{"formula": "KRhTe2", "sg": "P-3m1", "xc": "PBEsol", "wavenumber of the lowest-lying optical phonon at the Brillouin zone centre (negative if imaginary) [cm-1]": 89.04, "lattice thermal conductivity at 300 K, averaged over x, y and z [W/(m·K)]": 4.590, "κL (⊥ c, 300 K) [W/(m·K)]": 6.005, "c-axis lattice thermal conductivity at 300 K [W/(m·K)]": 1.760, "directionally averaged lattice thermal conductivity at 300 K without isotope scattering [W/(m·K)]": 4.664}
{"formula": "La2BiTe", "sg": "R-3m", "case": "Br substituting for Te, 1 in 7", "xc": "PBEsol", "substitution energy E_sub [eV]": 0.3}
{"formula": "Cu2 Se4 Si1 Sr1", "sg": "I222, No. 23", "xc": "HSE06", "absorption edge at α = 10 μm⁻¹ [eV]": 3.066, "reflectivity at 589 nm [%]": 21.97, "index of refraction at 589 nm": 2.764, "optical extinction coefficient at a wavelength of 589 nm": 0.033, "index of refraction at 193 nm": 2.512, "optical extinction coefficient at a wavelength of 193 nm": 1.768}
{"formula": "zircon-type HoVO4", "xc": "r2SCAN", "remark": "without LO-TO splitting", "highest optical phonon frequency at Γ [cm-1]": 921, "lab value": "highest zone-centre phonon 891 cm⁻¹ (Raman)"}
{"formula": "Hf(HPO4)2·H2O", "sg": "P21/c, No. 14", "xc": "r²SCAN+rVV10", "stiffness coefficient c11 [GPa]": 78.2, "stiffness coefficient c12 [GPa]": -15.3, "stiffness coefficient c13 [GPa]": 16.1, "stiffness coefficient c22 [GPa]": 70.7, "stiffness coefficient c23 [GPa]": 14.3, "stiffness coefficient c33 [GPa]": 37.7}
{"formula": "P2 Ti1 W1", "sg": "P-3m1, No. 164", "xc": "r2SCAN", "NN W–P separation [Å]": 2.47, "NN Ti–P separation [Å]": 2.48}
{"formula": "amorphous lanthanum hafnium aluminum oxynitride (Hf/(La+Hf+Al) = 0.24, Al/(La+Hf+Al) = 0.22, N/(N+O) = 0.48)", "xc": "r²SCAN+rVV10", "remark": "a learned potential made the glass", "ρ [g/cm³]": 6.64}
{"formula": "VFeRuSi", "sg": "F-43m", "xc": "r2SCAN", "average V Bader charge [e]": 1.10, "average Fe Bader charge [e]": -0.09, "average Ru Bader charge [e]": -1.07, "average Si Bader charge [e]": 0.05}
{"formula": "Cr1 Na1 O4 Tl1", "sg": "P21/m, No. 11", "xc": "r²SCAN shifted to the HSE06 gap", "refractive index at 589 nm in a direction 9° from the a axis": 2.06, "b-axis refractive index at 589 nm": 2.11, "refractive index (589 nm, nearly ⊥ ab plane)": 2.15}
{"formula": "La1 Rh1 Sb1", "sg": "Pnma, No. 62", "xc": "r2SCAN", "mass density [g/cm³]": 8.56, "energy above the convex hull of competing phases [meV per atom]": -12, "atomisation energy per atom [eV atom⁻¹]": 5.07, "D(EF) [per eV per atom]": 0.74}
{"formula": "Ge1 Li4 O4", "sg": "Cmcm, No. 63", "case": "Ge vacancy (VGe)", "xc": "HSE06", "remark": "further charges may be stable", "ε(4−/2−) − Ev [eV]": 4.42, "Ec − ε(4−/2−) [eV]": 1.77}
{"formula": "Ga2 O4 V1", "sg": "P4122, No. 91", "xc": "r²SCAN+U+rVV10", "volume per atom [Å³/atom]": 10}
{"formula": "Ag3 Ba2 In1 Zn4", "sg": "P-4m2, No. 115", "xc": "r2SCAN", "imaginary dielectric function ε2 (interband only) at 0.5 eV": 100, "imaginary dielectric function ε2 (interband only) at 0.75 eV": 54, "imaginary dielectric function ε2 (interband only) at 1 eV": 40, "imaginary dielectric function ε2 (interband only) at 1.25 eV": 32, "imaginary dielectric function ε2 (interband only) at 1.5 eV": 24, "imaginary dielectric function ε2 (interband only) at 2 eV": 13}
{"formula": "La6AlSi2", "sg": "Immm", "xc": "r2SCAN", "average La Bader charge [e]": 0.84, "average Al Bader charge [e]": -1.90, "average Si Bader charge [e]": -1.56}
{"formula": "Ge1 Ir3 Sr2", "sg": "R-3m, No. 166", "xc": "r2SCAN", "N(EF) [per eV per atom]": 0.53}
{"formula": "Ca1 Cl3 Na1", "sg": "R-3, No. 148", "xc": "r²SCAN+rVV10", "ΔE_hull [meV per atom]": 12, "atomisation energy per atom [eV atom⁻¹]": 3.99, "mass density [g/cm³]": 2.18}